DFT results

Task: estimate the GGA-PBEsol result for Na$_{2}$SrGeCl$_{6}$ (R3, #146) (in the Ag$_{2}$SrGeCl$_{6}$ lattice).
Answer: theoretical bandgap energy 4.07 eV

Task: estimate the r²SCAN+rVV10, for the best-conducting or the mean polarisation result for Pt$_{3}$S$_{2}$ (Cmmm, #65) (remark: above a zero of ε1 at 3.05 eV that is too damped to count).
Answer: energy of the lowest-lying plasmon mode for the most conducting or the mean polarization 18.41 eV

Task: estimate the DD-RSH-CAM result for Si on O's site in rutile TiO2 (P42/mnm).
Answer: FWHM at 300 K of the luminescence from hole capture by a centre of charge +3 0.72 eV

Task: estimate the r²SCAN result for YAgZn$_{2}$ (Fm$\bar{3}$m, #225).
Answer: formation energy -0.29 eV/atom

Task: estimate the GGA-PBEsol result for Zn$_{2}$Y (Fd$\bar{3}$m, #227).
Answer: formation energy -0.36 eV/atom
In the lab, Zn2Y (Imma) shows a formation enthalpy of -143.8 kJ/mol (powder, 298 K, zinc vapour pressure by dew point).

Task: estimate the HSE06 result for Ba$_{2}$CoTiO$_{6}$ (C2/m, #12).
Answer: theoretical E$_{g}$ (direct) 2.05 eV

Task: estimate the HSE06 result for KZnAs (P6$_{3}$/mmc, #194).
Answer: theoretical E$_{g}$ (direct) 1.24 eV

Q: What does r²SCAN give for Li$_{3}$SmBi$_{2}$ (P$\bar{3}$m1, #164)?
A: The 11 component of the elastic stiffness tensor in Voigt notation is 90.4 GPa, the 12 component of the elastic stiffness tensor in Voigt notation is 16.3 GPa, the 13 component of the elastic stiffness tensor in Voigt notation is 18.7 GPa, the 33 component of the elastic stiffness tensor in Voigt notation is 81.9 GPa, the 44 component of the elastic stiffness tensor in Voigt notation is 32.5 GPa and the 14 component of the elastic stiffness tensor in Voigt notation is -15.3 GPa.

Q: What does r²SCAN give for Ni4Mo3WS16 (C2)?
A: The density is 5.127 g/cm3, the nearest-neighbor distance averaged over all atoms is 2.293 Å, the unit cell dimension a is 10.24 Å, the b-axis lattice constant is 13.22 Å, the cell length c is 7.702 Å and the conventional unit-cell parameter β is 130.8 deg.

Q: What does r²SCAN give for the La$_{3}$Ni$_{4}$P$_{4}$O$_{2}$ (001) surface (I4/mmm, #139) (terminated by half a plane of P, with 2 Ni beneath)?
A: The vacuum work function is 4.91 eV.

Task: estimate the HSE06 result for Tl$_{3}$Pu$_{2}$VS$_{6}$ (C2/m, #12).
Answer: theoretical E$_{g}$ (direct) 1.33 eV

Q: What does r²SCAN+rVV10 give for CsCu3TiSe4 (P21/m)?
A: The theoretical E$_{g}$ (direct) is 1.61 eV.